Ag2Pd5As in I4/mmm ((110) plane strained biaxially by -0.75%) was studied in MACE-MPA-0 (machine-learned potential) (remark: doubtful: it relaxed to a cell whose proportions differ from the given one's by over 8%), where its volume equals 16.0 Å³ per atom.
PaSr2Cs3S6 in C2/m (T/K = 300) was studied in r2SCAN+rVV10, where its lattice thermal conductivity within one 100 nm grain (a) equals 1.4 W/(m K), its lattice thermal conductivity within one 100 nm grain (b) equals 1.3 W/(m K) and its lattice thermal conductivity within one 100 nm grain (c) equals 1.1 W/(m K).
Within r2SCAN, tetragonal Heusler SnFeRh2 is found to have a cohesive energy of 5.06 eV per atom.
Within r2SCAN, tantalum diantimonide (TaSb2) in C2/m is found to have a formation energy of -0.18 eV per atom.
1T-platinum disulfide in P-3m1 (+2.25% shear deformation between [1-100] and [0001]) was studied in HSE06+D3, where its calculated smallest direct gap equals 1.657 eV, its energy relative to the unstrained cell equals 0.622 meV/atom and its shear stress equals 0.469 GPa.
ZrAu2PtO5 in Pmn2_1 was studied in r2SCAN, where its magnetic moment equals 0.01 μB per atom.
Within r2SCAN, FeTeS in Pmn2_1 is found to have an electron effective mass of 0.80 electron masses.
Within PBEsol, ZnRhMg in Imma is found to have a density of states within about 0.2 eV of the Fermi level of 0.413 states/eV per atom, a shear modulus (Hill average) of 58.05 GPa, a Young's modulus (Hill average) of 150.4 GPa, a Drude plasma energy (mean over directions) of 5.240 eV, a resistivity times mean free path, ρλ (mean over directions) of 12.02 10⁻¹⁶ Ω m² and a Poisson's ratio (Hill average) of 0.295.
Within r2SCAN, Pu2AgK3O9 in P-3m1 is found to have an electron mass (in the ab plane) of 3.5 m_e and an electron mass (along c) of 11 m_e.
Within r2SCAN, Co3GdP2 in Pmmn is found to have a volume of 13.1 Å³ per atom.
Within rev-vdW-DF2, PbSe in Cmcm is found to have a magnetic moment of 0.00 μB per atom.
Ag2Mg2AsP in P4mm ((3+3) SL) was studied in LDA, where its calculated band gap equals 0.00 eV.
Within HSE06, a (1 0 1)-oriented BiAu3Mg2 surface in P4/mmm (thickness t = 12.7 Å) is found to have a work function of 3.75 eV.
Within r2SCAN+rVV10, Al2CaI8 in C2/m is found to have an elastic constant (C44) of 4.6 GPa, an elastic constant (C55) of 6.3 GPa, an elastic constant (C66) of 4.3 GPa, an elastic constant (C15) of -1.8 GPa, an elastic constant (C25) of 0.5 GPa and an elastic constant (C35) of 1.2 GPa.
lithium metavanadate (LiVO3) in P2_1/c was studied in r2SCAN, where its calculated band gap equals 3.46 eV. Experimentally, LiVO3 (C2/c) has a band gap of 3.1 eV (powder, 295 K, diffuse reflectance).
lanthanum orthoantimonate (LaSbO4) in I4_1/a was studied in PBEsol, where its lowest optical phonon at the zone centre (negative if imaginary) equals 75.84 cm⁻¹, its mean electronic relative permittivity equals 4.511, its long-wavelength refractive index (mean over directions) equals 2.124 and its birefringence (extraordinary less ordinary index) equals -0.018.